Calculated properties

compound & symmetry & case & functional & result & experiment \\
\hline
C5H5CuN3O6 & C2/c & - & r²SCAN+rVV10 & volume per atom 10.3 Å^3/atom & volume = 10.86 Å³/atom (293 K, diffraction) \\
alpha-CaAlF$_{5}$ & C2/c & - & MS0 & calculated E$_{gap}$ 8.05 eV & - \\
FrLuTe$_{2}$ & P6$_{3}$/mmc & - & TASK & reciprocal of the direction-averaged inverse hole effective mass 0.471 m_0 & - \\
CuAu$_{6}$In & P4/mmm & - & r2SCAN & worst-axis ρ$_{0λ}$ 9.81 ×10⁻¹⁶ Ω m² & - \\
ScAlO$_{3}$ & Pm$\bar{3}$m & - & r2SCAN & volume per atom 9.4 Å^3/atom & ScAlO3 (Pnma): volume = 9.30 Å³/atom (293 K, diffraction) \\
monolayer SnSe on TiTe2 & - & - & r²SCAN+rVV10 & work per unit area to rigidly separate the interface 0.346 J/m²; sheet-to-surface distance 3.367 Å; work function Φ of the contact 5.026 eV; shift of the vacuum level caused by the 2D overlayer -0.318 eV & - \\
Hg$_{3}$BeTe$_{4}$ & I$\bar{4}$2m & - & r2SCAN & fixed-lattice dE_CBM/dT at 300 K 0.19 meV/K; fixed-lattice zero-point renormalisation of the conduction band edge -4 meV; electron–phonon renormalisation of the conduction band minimum at 300 K with fixed lattice parameters 50 meV & - \\
Sr$_{2}$PtSb$_{2}$ & C2/m & - & r²SCAN+rVV10 & 5d-projected electron count per Pt site in the occupied bands 9.3; occupied Pt 5d band center relative to the Fermi level -3.17 eV; 5s-projected electron count per Sb site in the occupied bands 1.7; occupied Sb 5s band center relative to the Fermi level -9.70 eV; 5p-projected electron count per Sb site in the occupied bands 4.2; occupied Sb 5p band center relative to the Fermi level -2.83 eV & - \\
V$_{5}$MoAl$_{2}$ & P$\bar{4}$m2 & - & r2SCAN & calculated E$_{gap}$ 0.00 eV & - \\
Hf2GeN4 & I-42d & +1.2% uniaxial strain along [001] & LDA & volume per atom 12.4 Å^3/atom & - \\
CaMgAuAl & Cmc2$_{1}$ & - & r2SCAN & real relative permittivity (n² − k²) at 633 nm -0.74; ε$_{2}$ at 633 nm 16 & - \\
ScZr$_{2}$NbO & P4/mmm & - & r2SCAN & g(E$_{F}$) 0.62 per eV per atom & - \\